DFT results

* Ni5ZrO4(BO3)2 (Pmc21): HSE06 (remark: the magnetic order is undecided) largest atomic moment 1.69 μB, magnetisation 0.13 T, lead of parallel spins over the best other order -16 meV per magnetic atom
* SrRhPt(011) surface (Imma), outermost layer half a plane of Pt, subsurface Sr: r2SCAN outer atoms move out from slab middle (Pt) -0.16 Å
* V7Co (Pm-3): r2SCAN density 6.689 g/cm³, mean distance to the nearest neighbour 2.389 Å, lattice constant a 4.690 Å, mean distance from the V site to its first shell of neighbours 2.713 Å
* Sc$_{2}$CoP (P2$_{1}$/m): r2SCAN interband ε2 (3 eV) 9.2, interband ε2 (5 eV) 8.8
* alpha-Ba$_{2}$ZrF$_{8}$(100) surface, outermost layer Ba, subsurface 2 F, from the bulk band edges: r2SCAN surface electron affinity 0.90 eV
* C4N4S4Cl2 (Pbca): r²SCAN+rVV10 volume 16.9 Å³ per atom [experiment: volume 17.42 Å³/atom (293 K, diffraction)]
* Bi2Tc2O7 (Ima2), (100) surface: r2SCAN surface ionization energy 4.76 eV
* RbCu$_{3}$OSe (P3m1): rev-vdW-DF2 computed smallest direct gap 1.190 eV
* Sc2(SO4)3 (R-3c), (01-12) surface, ending in O over SO2, from the bulk band edges: HSE06 surface ionization energy 9.60 eV
* CaV4O8 (Cm): r²SCAN+U energy above hull 99 meV/atom, density 4.25 g/cm³
* Hf$_{3}$SnN$_{2}$ (P6$_{3}$/mmc): r2SCAN interband ε2 (0.5 eV) 45, interband ε2 (0.75 eV) 43, interband ε2 (1 eV) 40, interband ε2 (1.25 eV) 32, interband ε2 (1.5 eV) 37, interband ε2 (2 eV) 27
* TaS$_{4}$At (P$\bar{1}$): r²SCAN+rVV10 mean Bader charge (Ta) 1.95 e, mean Bader charge (S) -0.47 e, mean Bader charge (At) -0.06 e